According to r2SCAN, Y2Pd2Pt4P in I4/mmm has an ε′(633 nm) of -0.21 and an ε″(633 nm) of 15.

At the r2SCAN level, a neutral La vacancy in La2InH2 in I4/mmm shows a change in total cell magnetization due to one vacancy of 0.00 μB.

In experiments on Fe2AlB2 (Cmmm), the ordered moment is 1.19 μB (powder, for Fe, 2 K, saturation magnetization per Fe atom) and the saturation moment per atom is 0.5 μB (orthorhombic AlFe2B2 type, powder, SQUID magnetometry). According to r2SCAN, Fe2AlB2 (iron aluminum boride) in Cmmm has a site magnetic moment (max.) of 1.56 μB, a magnetization of 0.77 T, a magnitude of the spin polarisation of the Fermi-level density of states of 77 % and an energy advantage of parallel spin alignment over the best alternative arrangement of 15 meV per magnetic atom.

According to r2SCAN, Mn2FeSn3 intermetallic in Cmmm has a shortest Mn–Fe distance of 2.70 Å, a shortest Mn–Sn distance of 2.70 Å and a shortest Fe–Sn distance of 2.75 Å.